Computed values

WC gives Ru$_{2}$YSi$_{2}$ (No. 139) a mean atomic volume of 16.4 Å3/atom.

HSE06@PBE gives SnNaAs (No. 186) (cell parameters taken from NaSnP) a calculated energy gap of 0.98 eV. In the lab, unstrained SnNaAs (P63mc) shows a band gap of 0.65 eV (powder, diffuse reflectance).

r2SCAN predicts that Bi$_{2}$PbS$_{4}$ (No. 166) has a mean atomic volume of 27.2 Å3/atom. As measured, Bi2PbS4 (Pnma) has a volume of 25.03 Å³/atom (diffraction).

DD-r2SCANH with spin-orbit coupling gives double perovskite NbScBa$_{2}$O$_{6}$ a DD-r2SCANH minimum direct gap minus fundamental gap of 0.00 eV.